DFT results

LiF (Fm3̄m, #225) (-0.8% biaxial strain parallel to (110)) was studied in r2SCAN meta-GGA, where its volume equals 7.8 Å³ per atom. In experiments on unstrained LiF (Fm-3m), the volume is 8.17 Å³/atom (diffraction).
C₁₆H₂₄CoN₂O₁₄S₂ (P1̄, #2) was studied in r²SCAN+rVV10 shifted to the HSE06 gap, where its refractive index at long wavelengths equals 1.80, its electronic permittivity equals 3.24, its refractive index at 589 nm equals 1.90, its birefringence at long wavelengths equals 0.560, its birefringence at 589 nm equals 0.762 and its onset of direct absorption at 1 per μm equals 3.02 eV.
Within DFT-LDA, Zn₂SiGeN₄ (Pc, #7) (remark: doubtful: it includes the strain energy of another functional's geometry) is found to have an energy of formation of -0.86 eV per atom.
Within r2SCAN meta-GGA, the (100) surface of Heusler Ni2MnSb (Fm-3m) (ending in half a plane of MnSb over 2 Ni) is found to have a moment within spheres of topmost atoms (Mn) of 4.04 μB.
The Ti 2p3/2 core level of tetragonal PbTiO₃ (P4mm, #99) was studied in HSE06 hybrid DFT, where its binding energy from the valence band top equals 455.91 eV.
Within r2SCAN meta-GGA, Ti3CPN (P-3m1) is found to have a shear modulus of 152 GPa, a Young's modulus of 370 GPa, a Poisson ratio of 0.22, a density of 4.84 g/cm³, a hydrostatic bulk modulus of 220 GPa and a universal anisotropy index of 0.17.
The (111) surface of η-AuSn₄ (Ccce, #68) was studied in r2SCAN meta-GGA, where its work function equals 4.22 eV.
SrTh(BO3)2 (R-3) was studied in r2SCAN meta-GGA, where its mean electron mass equals 0.65 electron masses.
Within HSE06 with spin–orbit coupling, holes in YAgTe₂ (P4̄2₁m, #113) is found to have a Seebeck coefficient at 600 K (doping 1e+18 per cm³) of 527 μV/K, a Seebeck coefficient at 600 K (doping 1e+19 per cm³) of 335 μV/K, a Seebeck coefficient at 600 K (doping 1e+20 per cm³) of 169 μV/K and a Seebeck coefficient at 600 K (doping 1e+21 per cm³) of 67 μV/K.
Within r²SCAN+rVV10, OsC₄O₄Cl₂ (P4₂/mnm, #136) is found to have an electron mass (in the ab plane) of 3.9 m_e.
ZrZnPbAl (Pmmm) (-2.4% biaxial strain in the (001) plane, other dimensions held) was studied in r2SCAN meta-GGA, where its mean distance to the nearest neighbour equals 2.889 Å, its shortest distance from Pb to its first shell of neighbours equals 2.889 Å and its longest distance from Pb to its first shell of neighbours equals 3.034 Å.
In₄Ga₃Sn₂ (C2/c, #15) was studied in r2SCAN meta-GGA, where its field gradient Vzz (Sn) equals 4.80 ×10²¹ V/m² and its field gradient's asymmetry (Sn) equals 0.94.
Within HSE06 hybrid DFT, V₃O₅F (P1̄, #2) is found to have a sizes of the largest moments within atomic spheres (V) of 1.50 μB.
Within r2SCAN meta-GGA, hexagonal MnNiGa is found to have a resistivity times mean free path along worst axis of 10.4 ×10⁻¹⁶ Ω m² and a spin polarisation of current of 37 %.
CsSmS₂ (P6₃/mmc, #194) was studied in r²SCAN+rVV10, where its electron density of states mass equals 1.2 m_e, its effective density of conduction states at 300 K equals 3.3e+19 per cm³, its distance to the next conduction band equals 0.28 eV, its hole mass equals 1.4 m_e, its hole density of states mass equals 3.9 m_e and its effective density of valence states at 300 K equals 1.9e+20 per cm³.
amorphous B₀.₄₁Al₀.₄Si₀.₁₉O₁.₅₉₅ was studied in r²SCAN+rVV10 (remark: a learned potential made the glass; this method failed its lab check; its conductivities tend to be low), where its Allen-Feldman thermal conductivity (600 K) equals 1.08 W/(m K).
BaSeS3 (Pnma) was studied in r²SCAN+rVV10, where its rms displacement at 298 K (S, a) equals 0.135 Å, its rms displacement at 298 K (S, b) equals 0.116 Å and its rms displacement at 298 K (S, c) equals 0.118 Å.
A Ca-site vacancy in ordered Sr₀.₂₅Ca₀.₇₅Te (Cmmm, #65) (4f site at (0.25, 0.25, 0.5), at the chemical potential limit giving the lowest defect formation energy) was studied in r²SCAN+rVV10 with HSE06 band edges, where its formation energy with Fermi level at valence band top (charge +2) equals 1.69 eV, its formation energy with Fermi level at valence band top (charge -1) equals 2.50 eV and its formation energy with Fermi level at valence band top (charge -2) equals 2.98 eV.
Within phonons at Γ and the response to a field (r²SCAN+rVV10), HfSe₂ (P3̄m1, #164) (temperature: 600, bands: hse06, carriers: holes, doping: 19) is found to have a static permittivity, as AMSET was given it of 31.3 and a polar phonon's effective energy of 26 meV.
Within r²SCAN shifted to the HSE06 gap, SmP₃O₉ (C222₁, #20) is found to have a refractive index at 589 nm (along a) of 1.64, a refractive index at 589 nm (along b) of 1.64 and a refractive index at 589 nm (along c) of 1.61.
Within PET-MAD-S 1.6 (machine-learned potential), Pd₂B (Pnnm, #58) (-3.6% biaxial strain parallel to (100)) is found to have a lowest optical phonon at the zone centre (negative if imaginary) of 79.89 cm⁻¹.
Within r²SCAN shifted to the HSE06 gap, AgZnAsS₃ (Cc, #9) is found to have an onset of direct absorption at 1 per μm of 3.19 eV, a calculated onset above band gap of 0.30 eV, an onset of direct absorption at 10 per μm of 3.27 eV, a direct absorption at 589 nm of 0.00 per μm and an efficiency of an ideal solar cell 0.5 μm thick by direct absorption of 2.6 %.
Within r2SCAN meta-GGA, Ba2SrZr2O7 (I4/mmm) is found to have a bulk over shear modulus of 1.86, a longitudinal sound speed of 6.25 km/s, a transverse sound speed of 3.49 km/s, a mean sound speed of 3.89 km/s, a Debye temperature of 462 K and a minimum lattice thermal conductivity of 1.2 W/(m K).
Within r2SCAN meta-GGA, LaYS2F2 (P4mm) is found to have a bulk over shear modulus of 2.09, a longitudinal sound speed of 5.78 km/s, a transverse sound speed of 3.13 km/s, a mean sound speed of 3.49 km/s, a Debye temperature of 398 K and a minimum lattice thermal conductivity of 0.99 W/(m K).
Within Meep, on r²SCAN with the gap of HSE06, Sr₂Fe₃O₃Se₂ (Pbam, #55) is found to have a wire-grid extinction ratio at 248 nm of 14.6 dB and a wire-grid transmittance at 248 nm of 61 %.
The (100) surface of zinc-blende ZnPo was studied in r²SCAN+rVV10, where its surface energy equals 0.43 J/m².
La₂ScVS₆ (P2₁/c, #14) was studied in r2SCAN meta-GGA, where its elastic constant (C11) equals 103 GPa, its elastic constant (C12) equals 71.6 GPa, its elastic constant (C13) equals 54.4 GPa, its elastic constant (C22) equals 123 GPa, its elastic constant (C23) equals 58.2 GPa and its elastic constant (C33) equals 144 GPa.
FeVSbO₆ (P4₂nm, #102) (300 K) was studied in r²SCAN+U, where its frequency below which heat is carried in 100 nm grains (50%) equals 117 cm-1 and its frequency below which heat is carried in 100 nm grains (90%) equals 285 cm-1.
The (103) surface of Sc₃GeS₂ (Immm, #71) (Sc₃GeS₂ termination above Sc₃GeS₂) was studied in r2SCAN meta-GGA, where its surface energy equals 0.72 J/m².
Within r²SCAN with HSE06 band edges, Mg substituting for La in tetragonal LaOF (P4/nmm, #129) (optimal growth conditions for forming the defect) (remark: further charges may be stable) is found to have a formation energy with Fermi level in mid gap of 0.73 eV.
Nb₂MnRu (Fm3̄m, #225) was studied in r2SCAN meta-GGA, where its reflectance (450 nm) equals 62 %, its reflectance (550 nm) equals 65 %, its reflectance (633 nm) equals 66 % and its reflectance (650 nm) equals 66 %.
Tl₂Sn(BO₃)₂ (R3̄m, #166) was studied in r²SCAN+rVV10, where its distance to the next valence band equals 0.33 eV.